Computed values

We ran DFT-r2SCAN on Cu₂HgSnS₄ (I-42m, No. 121) and found that its magnetization M is 0.0 μB/atom. When NaCl-type lithium hydride (pressurized to 10 GPa) is calculated with DFT-PBEsol, the lattice constant a is 3.728 Å, the crystal density is 1.019 g/cm³, the ⟨dNN⟩ is 1.864 Å, the shortest H nearest-neighbour distance is 1.864 Å, the distance from hydrogen to the furthest atom in its first coordination sphere is 1.864 Å and the volumetric change is -17.38 %. When LiH (NaCl type, Fm-3m) at ambient pressure is measured, a = 4.08 Å (298 K). When LiH (cubic, Fm-3m) at ambient pressure is measured, the density is 0.78 g/cm³ (298 K). When WMo₂Se₆ (P-6m2, No. 187) is calculated with r2SCAN+D4, the formation enthalpy is -0.7 eV per atom. When TiRuRhIn (R-3m, No. 166) is calculated with DFT-r2SCAN, the V/N is 15 Å^3/atom. We ran DFT-r2SCAN on MgGa3 (Pm-3m) and found that its crystal density is 5.45 g/cm³, its cohesive energy is 2.60 eV per atom and its DOS(EF) is 0.299 per eV per atom. When HfTiNbN₃ (I4mm, No. 107) is calculated with DFT-PBEsol, the lowest q = 0 optical phonon frequency ν_opt (minus sign if imaginary) is 131.9 cm-1. We ran DFT-r2SCAN on LuB₁₂ (lutetium dodecaboride) (Fm-3m, No. 225) and found that its magnetization M is 0.0 μB/atom. When SnP (I4mm) is calculated with DFT-PBE, the in-plane ρλ product is 8.976 10⁻¹⁶ Ω m² and the ρ × λ parallel to the c axis is 61.48 10⁻¹⁶ Ω m². We ran DFT-r2SCAN on LaAuZnGe (Cmcm, No. 63) and found that its elastic shear modulus is 19 GPa and its Young's modulus (Y) is 52 GPa. We ran DFT-PBE on Ba₂SmIrO₆ (Fm-3m, No. 225) and found that its V/N is 15 Å^3/atom. We ran DFT-r2SCAN on Sr₃Ir₄Sn₄ (I-43m, No. 217) and found that its V/N is 24 Å^3/atom. When Rb2LiPO4 (F-43m) is calculated with DFT-HSE06, the calculated band-gap energy is 5.9 eV. When SrIn₃ (I4/mcm, No. 140) is calculated with r2SCAN+rVV10, the magnetization M is 0.0 μB/atom. We ran DFT-r2SCAN on ZnTa₂O₆ (zinc tantalate) (P2₁/c, No. 14) (non-spin-polarized) and found that its crystal density is 8.46 g/cm³ and its cohesive energy is 6.60 eV per atom. When NaBS₂O₈ (P2/c, No. 13) is calculated with r2SCAN+rVV10, the crystal density is 2.53 g/cm³, the energy relative to competing phases is -17 meV atom⁻¹ and the cohesive energy is 4.83 eV per atom. When ThOTe (thorium oxytelluride) (P4/nmm, No. 129) (non-spin-polarized) is calculated with r2SCAN+rVV10, the bulk modulus K is 86 GPa. When HfSiSe₄ (P-4m2, No. 115) is calculated with SevenNet-0 (machine-learned potential), the lowest q = 0 optical phonon frequency ν_opt (minus sign if imaginary) is 40.00 cm-1. We ran DFT-r2SCAN on NaCoBeH6 (P3m1) and found that its crystal density is 1.81 g/cm³, its energy relative to competing phases is -42 meV atom⁻¹ and its cohesive energy is 2.83 eV per atom. We ran r2SCAN+rVV10, from the Fermi surface on LaZrOS₂ (Pnma, No. 62) and found that its mean plasma energy ħω_p is 1.66 eV. We ran r2SCAN+D4 on (C₂H₄O)₂(Cl₂) (P-1, No. 2) and found that its crystal density is 1.39 g/cm³ and its energy relative to competing phases is 314 meV atom⁻¹. When LaMn3V4O12 (C2/m) is calculated with PBE+U (remark: the magnetic order is undecided), the largest site-resolved magnetic moment is 4.16 μB, the magnetisation μ0M is 0.54 T, the unsigned degree of spin polarisation at EF is 100 % and the energy by which FM order is favored over the best competing order is -3 meV per magnetic atom. We ran DFT-r2SCAN on Th₂Si(P₂O₇)₃ (P-3c1, No. 165) and found that its crystal density is 3.67 g/cm³, its energy relative to competing phases is 27 meV atom⁻¹ and its cohesive energy is 6.02 eV per atom. We ran DFT-r2SCAN on Na₂SrPb (P6₃/mmc, No. 194) and found that its formation enthalpy is -0.3 eV per atom. We ran DFT-r2SCAN on Pd2ZnAl (P4/mmm) and found that its ρph(300 K) along the most conductive axis is 8.91 μΩ-cm. We ran DFT-r2SCAN on K2TiO3 (Cmcm) and found that its magnetization M is 0.0 μB/atom. We ran DFT-r2SCAN on Li₃GaAl₂O₆ (C2/m, No. 12) and found that its V/N is 8 Å^3/atom. When Na3NiGe3 (Cmcm) is calculated with r2SCAN+rVV10, the V/N is 22 Å^3/atom. We ran phonons alone in r2SCAN, at 300 K on LiMg₂Ni₂Sb₂ (R3m, No. 160) and found that its r2SCAN electron mean free path at 300 K is 20.5 nm. We ran PBEsol+DMFT at 600 K, paramagnetic on A-site-ordered perovskite CaPd₃V₄O₁₂ and found that its m*/m_DFT from DMFT is 1.8, its Sommerfeld coefficient γ per formula unit from DMFT is 57.0 mJ/(mol K²), its max. local √⟨m_z²⟩ (DMFT) is 1.54 μB, its largest long-lived local moment of the paramagnet along a single axis from dynamical mean-field theory is 0.5 μB and its Eg (DMFT, paramagnetic) is 0.0 eV. When MoRh₅IrB₃ (Cmc2₁, No. 36) is calculated with DFT-r2SCAN, the magnetization M is 0.0 μB/atom. When SrGeOSe₂ (P2₁2₁2₁, No. 19) is calculated with DFT-HSE06, the calculated band-gap energy is 3.4 eV. When it is measured, the band gap is 3.16 eV (UV-vis diffuse reflectance). When LiAg (Pm-3m, No. 221) (cell parameters taken from MgAg) is calculated with DFT-PBEsol, the ⟨dNN⟩ is 2.844 Å and the average distance from the Li site to its 8 nearest neighbors is 2.844 Å.